{"formula": "Sr3O2(AsO4)", "sg": "Cmc21", "xc": "DFT-r2SCAN", "cell volume per atom [Å^3/atom]": 16.7}
{"formula": "monoclinic C20H8S2", "sg": "P21/c", "case": "pressure: 4 GPa", "xc": "HSE06+D3", "cell volume per atom [Å^3/atom]": 9.1, "measured": "C20H8S2 (P21/c) at ambient pressure: volume 10.75 Å³/atom (173 K, diffraction)"}
{"formula": "monoclinic Fe5Co2Ni5", "sg": "C2/m", "xc": "MACE-MPA-0 (machine-learned potential)", "cell volume per atom [Å^3/atom]": 11.4}
{"formula": "orthorhombic Ca2Pt4Al3", "sg": "Cmce", "xc": "DFT-r2SCAN", "cell volume per atom [Å^3/atom]": 17.8}